crystal; symmetry; case; functional; remark; result; experimental value
CsPaAsP; R-3m; -; r2SCAN meta-GGA; -; "density ρ 6.06 g/cc; energy relative to competing phases 9 meV per atom; atomisation energy per atom 4.35 eV atom⁻¹"; -
Co2Ge; P4/nmm; -; r2SCAN meta-GGA; -; "Drude plasma energy ħΩ_p 4.47 eV; vF,rms 3.66 ×10⁵ m/s; ρλ 11.5 ×10⁻¹⁶ Ω m²; plasma frequency along the direction where it is lowest 3.83 eV; largest principal plasma frequency 4.75 eV; ρλ along the most favorable axis 10.0 ×10⁻¹⁶ Ω m²"; -
Y15HfO24; C2; -; r2SCAN meta-GGA; -; D(EF) 0.11 per eV per atom; -
lanthanum osmium germanide LaOsGe3; I4mm; -; r2SCAN meta-GGA; -; net magnetic moment μ 0.00 μ_B/atom; -
beta1-NiZn; -; -; r2SCAN meta-GGA; -; "pressure coefficient of the highest-frequency mode 3.4 cm-1/GPa; −∂ln ν/∂ln V for the topmost phonon mode 2.18; minimum mode Grüneisen parameter γ_min (ω ≥ 50 cm-1) 2.02; modulus of volume elasticity 170 GPa"; -
TlBa2SbS5; Cmc2_1; -; r²SCAN+rVV10; -; "electric field gradient Vzz at Tl 20.8 ×10²¹ V/m²; EFG asymmetry parameter η at the Tl site 0.58; electric field gradient Vzz at Sb -17.8 ×10²¹ V/m²; EFG asymmetry parameter η at the Sb site 0.01; magnitude of the Sb quadrupole coupling constant 234 MHz; position of the highest-frequency peak in the antimony NQR spectrum 70.2 MHz"; -
LaCI; C2/m; -; r²SCAN+rVV10; -; calculated Eg 0.00 eV; band gap = 0 eV (a metal, no gap)
Sr2Cu3O4Br2; I4/mmm; 600 K; r2SCAN meta-GGA; -; "phonon thermal conductivity 1.9 W/m·K; kL (no isotope scattering) 1.9 W/m·K; κL at 100 nm grain size 1.7 W/m·K; thermal diffusivity of the lattice 0.85 mm²/s; heat capacity at constant volume (Cv) 2.17 MJ/(m³ K); heat-capacity-weighted anharmonic phonon linewidth as a percentage of frequency 6.4"; -
HgGeTeO6; P312; -; r2SCAN meta-GGA; -; calculated Eg 1.31 eV; -
lithium nickel platinum oxide Li2Ni2PtO6; C2/m; -; r²SCAN+U; -; size of the spin moment per nickel atom with spin-orbit interaction included 1.02 μ_B; -
intermetallic Sc3Mg2Ga4; C2/m; -; r2SCAN meta-GGA; -; D(EF) 0.50 per eV per atom; -
calcium silver fluoride CaAg2F8; I422; hole carriers; HSE06 with spin–orbit coupling; -; "maximum power factor per unit relaxation time (PF/τ) at 300 K 9.8 ×10¹⁰ W/(m K² s); maximum power factor per unit relaxation time (PF/τ) at 600 K 21 ×10¹⁰ W/(m K² s); maximum power factor per unit relaxation time (PF/τ) at 900 K 24 ×10¹⁰ W/(m K² s)"; -
Sc6AlSi2; Immm; -; r2SCAN meta-GGA; -; "smallest silicon–silicon separation d_min 2.36 Å; minimum Sc–Si interatomic distance 2.66 Å; minimum Sc–Al interatomic distance 2.92 Å"; -
Sr3FeGe2O9; P-3m1; -; r²SCAN+U; -; "hyperbolic spectral bandwidth Δ(ħω) 0.06 eV; average interband ε₂ between 800 and 2500 nm 5.9"; -
Sr3Zn3Bi; P63/m; -; r2SCAN meta-GGA; -; D(EF) 0.39 per eV per atom; -
barium gold zinc germanide Ba2Au4Zn3Ge; P-4m2; -; r2SCAN meta-GGA; -; formation energy -0.55 eV atom⁻¹; -
strontium nickel palladium germanide SrNiPdGe2; I-4m2; -; r2SCAN meta-GGA; -; "λ_dip (reflectance) 570 nm; dip reflectance 36 %"; -
La2RhPt; Amm2; -; r2SCAN meta-GGA; -; resistivity × MFP, worst axis 20.3 ×10⁻¹⁶ Ω m²; -
HgCr2Se3S; Imm2; -; r2SCAN meta-GGA; -; formation energy -0.73 eV atom⁻¹; -
calcium nickel indium germanide Ca3NiIn3Ge2; P-62m; (10-10) surface plane, 18.9 Å thick layer; HSE06 hybrid DFT; -; E_vac − EF 3.30 eV; -
intermetallic Sc6ZrIn5; Immm; -; r2SCAN meta-GGA; -; "number of 3d electrons per scandium atom in filled states 1.8; DOS-weighted average of E − EF over occupied Sc 3d states -1.37 eV; number of 4d electrons per zirconium atom in filled states 3.2; DOS-weighted average of E − EF over occupied Zr 4d states -1.18 eV; number of 5s electrons per indium atom in filled states 1.2; DOS-weighted average of E − EF over occupied In 5s states -5.89 eV"; -
lanthanum cobalt silicide LaCo2Si; R-3m; -; HISS; -; lowest optical phonon frequency at Γ (imaginary shown as negative) 78.02 cm^-1; -
intermetallic TiNbVBi; I4/mmm; +0.5% (100) biaxial strain; r2SCAN meta-GGA; without LO-TO splitting; highest-frequency Γ mode without LO–TO splitting 252 cm^-1; -
pilsenite (Bi4Te3); R-3m; -; r²SCAN, intrinsic part, bands filled at 300 K; -; "σSH (r2SCAN, spin ∥ spin current) 255 ħ/e S/cm; spin Hall conductivity (r2SCAN) 627 ħ/e S/cm"; -
cobalt nickel iridium silicide CoNiIr4Si4; P-3m1; superlattice, 1/1 stacking; r²SCAN+rVV10; -; DOS near EF (about ±0.4 eV) 0.332 states/eV per atom; -
lithium thallium chromium fluoride Li2TlCrF6; C2/c; -; HSE06 hybrid DFT; -; calculated Eg 5.21 eV; -
Y4RhTe2Se; P2/m; -; r²SCAN+rVV10; -; "partial DOS of Y 4d states at EF per eV and Y atom 0.89; partial DOS of Rh 4d states at EF per eV and Rh atom 0.21; partial DOS of Te 5s states at EF per eV and Te atom 0.010; partial DOS of Te 5p states at EF per eV and Te atom 0.11; partial DOS of Se 4p states at EF per eV and Se atom 0.071"; -
yttrium gallium oxide Y6Ga2O; P2_1/c; -; r2SCAN meta-GGA; -; calculated Eg 0.00 eV; -
scandium aluminum carbide Sc4Al3C6; P6_3/mmc; -; r2SCAN meta-GGA; -; "shear modulus G 98 GPa; tensile modulus 245 GPa"; -
yttrium cobalt boride YCo2B2; Fddd; -; SevenNet-l3i5 (machine-learned potential); -; average volume per atom 12.2 Å3/atom; YCo2B2 (I4/mmm): volume = 11.84 Å³/atom (diffraction)
cadmium diphosphide (100) with a hexagonal molybdenum disulfide (0001) overlayer; -; -; r²SCAN+rVV10 with HSE06 band edges; -; "barrier height for holes going from MoS2 to CdP2 -0.51 eV; barrier height for electrons going from CdP2 to MoS2 -1.18 eV"; -
scandium gallium nitride Sc6GaN7; I4/mmm; C-for-N substitution (C_N) (site 1 of 4), with 14.3% carbon; r²SCAN+rVV10; doubtful; "M_tot per cell 0.115 μ_B; largest on-site spin moment 0.079 μ_B"; -